{"formula": "Ac2TeSF2", "sg": "P-3m1", "xc": "DFT-r2SCAN", "distance to the next valence band [eV]": 0.00}
{"formula": "barium cobalt niobate", "sg": "P-3m1", "xc": "DFT-r2SCAN", "largest spin moment on one atom [μB]": 2.694, "expt.": "ordered moment = 0.97 μB (for Co, 0.24 K, neutron powder diffraction)"}
{"formula": "Y4MgSe7", "sg": "Cm", "xc": "r2SCAN and r2SCAN+rVV10", "electronic permittivity": 7.23, "refractive index": 2.69, "birefringence": 0.100, "reflectance below the gap": 0.210, "electronic polarisability [Å³ per formula unit]": 48.1, "highest polar longitudinal frequency [cm-1]": 275}
{"formula": "ZnInPS", "sg": "R3m", "xc": "DFT-r2SCAN", "volume [Å³/atom]": 22.9}
{"formula": "AcKSe2", "sg": "R-3m", "xc": "DFT-PBEsol", "volume [Å³/atom]": 33.5}
{"formula": "C12H15N3S", "sg": "P-1", "xc": "r2SCAN+rVV10 shifted to the HSE06 gap", "onset of direct absorption at 1 per μm [eV]": 4.06, "computed onset above band gap [eV]": 0.22, "onset of direct absorption at 10 per μm [eV]": 4.40, "direct absorption at 589 nm [per μm]": 0.00, "efficiency of an ideal solar cell 0.5 μm thick by direct absorption [%]": 0.0}
{"formula": "Ca2AsI", "sg": "R-3m", "xc": "DFT-HSE06", "electronic permittivity": 5.56, "refractive index": 2.36, "birefringence": 0.076, "reflectance below the gap": 0.163, "electronic polarisability [Å³ per formula unit]": 17.5}
{"formula": "C5H9NOS", "sg": "P21/c", "xc": "r2SCAN+rVV10", "computed band gap [eV]": 4.15}
{"formula": "EuGa2Al2", "sg": "I4/mmm", "xc": "DFT-r2SCAN", "states at the Fermi level per eV per atom of its element (Eu 5d)": 0.29, "states at the Fermi level per eV per atom of its element (Eu 4f)": 0.26, "states at the Fermi level per eV per atom of its element (Ga 4s)": 0.074, "states at the Fermi level per eV per atom of its element (Ga 4p)": 0.17, "states at the Fermi level per eV per atom of its element (Al 3p)": 0.12}
{"formula": "C2H3CuN4S", "sg": "P21/c", "case": "(001) surface, ending in half a plane of N over H, from the bulk band edges", "xc": "DFT-HSE06", "surface electron affinity [eV]": 2.91}
{"formula": "Y2RuAl", "sg": "P4/mmm", "case": "Ru-99 Moessbauer spectrometry", "xc": "DFT-r2SCAN", "isomer shift against Ru metal (Ru) [mm/s]": -0.13, "quadrupole coupling (Ru) [mm/s]": 0.23, "field gradient Vzz (Ru) [×10²¹ V/m²]": 2.91, "field gradient's asymmetry (Ru)": 0.00}
{"formula": "BaGa2Sb2", "sg": "Pnma", "xc": "r2SCAN+rVV10", "electrons per atom (filled shells, Ba 5p)": 6.0, "band centre from the valence band top (filled shells, Ba 5p) [eV]": -13.94, "electrons per atom (filled shells, Ga 4s)": 1.2, "band centre from the valence band top (filled shells, Ga 4s) [eV]": -6.74, "electrons per atom (filled shells, Ga 4p)": 2.1, "electrons per atom (filled shells, Sb 5s)": 1.6}
{"formula": "Sc2MgZn", "sg": "P4/mmm", "xc": "DFT-r2SCAN", "remark": "metallic, and in good metals electrons carry most of the heat", "electronic thermal conductivity by Wiedemann Franz at 300 K [W/(m K)]": 18, "bulk over shear modulus": 1.86, "longitudinal sound speed [km/s]": 5.46, "transverse sound speed [km/s]": 3.05, "mean sound speed [km/s]": 3.40, "Debye temperature [K]": 367, "minimum lattice thermal conductivity [W/(m K)]": 0.85}
{"formula": "Sc2CoGaGe", "sg": "C2/m", "xc": "DFT-r2SCAN", "mean distance from the Ga site to its 9 nearest neighbours [Å]": 2.718}
{"formula": "SnGe3Si8", "sg": "P3m1", "xc": "PET-OMAD-S (machine-learned potential)", "elastic constant C44 [GPa]": 36.36, "Poisson's ratio (Hill average)": 0.266, "Vickers hardness (empirical estimate) [GPa]": 6.322, "longitudinal speed of sound in a polycrystal [km/s]": 6.049, "transverse speed of sound in a polycrystal [km/s]": 3.418, "elastic Debye temperature [K]": 405.9}
{"formula": "Ba2Mg5Ga3", "sg": "Ibam", "xc": "DFT-r2SCAN", "plasma frequency [eV]": 2.51, "rms Fermi velocity [×10⁵ m/s]": 3.16, "resistivity times mean free path [×10⁻¹⁶ Ω m²]": 27.6, "lowest plasma frequency [eV]": 2.06, "highest plasma frequency [eV]": 2.76, "resistivity times mean free path along best axis [×10⁻¹⁶ Ω m²]": 23.9}